- AgBaGdS2Se (Cmcm, orthorhombic): r²SCAN+rVV10 conduction-band effective mass along a 0.54 m0, electron effective mass along [001] 1.3 m0, electron effective mass along [010] 1.5 m0
- Ag4Al9Ba (I4/mcm, tetragonal): DFT (r2SCAN) 450 nm reflectance 67 %, 550 nm reflectance 70 %, 633 nm reflectance 70 %, 650 nm reflectance 70 %
- Ca4P6N12S (I-43m), holes: HSE06 with spin–orbit coupling Seebeck coefficient at 600 K and a carrier concentration of 1e+18 cm⁻³ 797 μV/K, Seebeck coefficient at 600 K and a carrier concentration of 1e+19 cm⁻³ 599 μV/K, Seebeck coefficient at 600 K and a carrier concentration of 1e+20 cm⁻³ 401 μV/K, Seebeck coefficient at 600 K and a carrier concentration of 1e+21 cm⁻³ 208 μV/K
- HfLaP2 (R-3m, rhombohedral): hybrid DFT (HSE06) softest optical mode frequency at q = 0 (negative if unstable) 105.5 cm^-1
- MnS4Zn3 (P3m1, trigonal): hybrid DFT (HSE06) calculated energy band gap 3.40 eV
- Cd2IrNa2O6 (C2/m, monoclinic): DFT (r2SCAN) magnitude of ms(Ir) with SOC 1.04 μB
- HfZrZn17 (R3m): DFT (r2SCAN) mean imaginary part of the interband dielectric function from 800 to 2500 nm 39
- AlN3ScY (P3m1, trigonal): hybrid DFT (HSE06) calculated energy band gap 1.25 eV
- Ru3Sc2Zn (R-3m, rhombohedral): r²SCAN with spin–orbit coupling spin magnetisation 0.19 T
- ZnO/Mg0.1875Cd0.0625Zn0.75O on ZnO(10−10): HSE06 with spin–orbit coupling electron barrier from ZnO into Mg0.1875Cd0.0625Zn0.75O 0.0959 eV, calculated Eg(ZnO) 2.47 eV, calculated Eg(Mg0.1875Cd0.0625Zn0.75O) 2.72 eV
- Mg3RhAu2In3 (P-62m): DFT (r2SCAN) electric field gradient Vzz at Mg 0.50 ×10²¹ V/m², Mg quadrupolar asymmetry parameter ηQ 0.07, absolute value of eQV_zz/h at the magnesium nucleus 2.41 MHz, max. NQR freq. (Mg) 0.723 MHz, electric field gradient Vzz at Rh 5.51 ×10²¹ V/m², Rh quadrupolar asymmetry parameter ηQ 0.00
- Al2Co3NiPtTi3 (Cm, monoclinic): DFT (r2SCAN) electronic DOS in a window of about ±0.2 eV centered on the Fermi energy 0.600 states/eV per atom, electron spin polarization in an energy window around EF 18.06 %, highest spin magnetic moment among all atomic sites 1.516 μB
- YRuSn2 (Cmcm): DFT (r2SCAN) volume per atom 21.6 Å^3/atom
- AmPd2 (Fd-3m): DFT (r2SCAN) magnetization 1.42 T, P(EF) 68 %
- Al8MgPd6 (R-3, rhombohedral): DFT (r2SCAN) Pd 4d PDOS at EF (states/eV/Pd atom) 0.11, Al 3p PDOS at EF (states/eV/Al atom) 0.26
- Cr2O6Re (P42/mnm, tetragonal): r²SCANh largest local moment 2.43 μB, magnetization 0.89 T, energy of the lowest non-ferromagnetic order relative to the ferromagnetic state 5 meV per magnetic atom; vs observed: ordered moment 1.63 μB (for Cr, 2 K, neutron powder diffraction)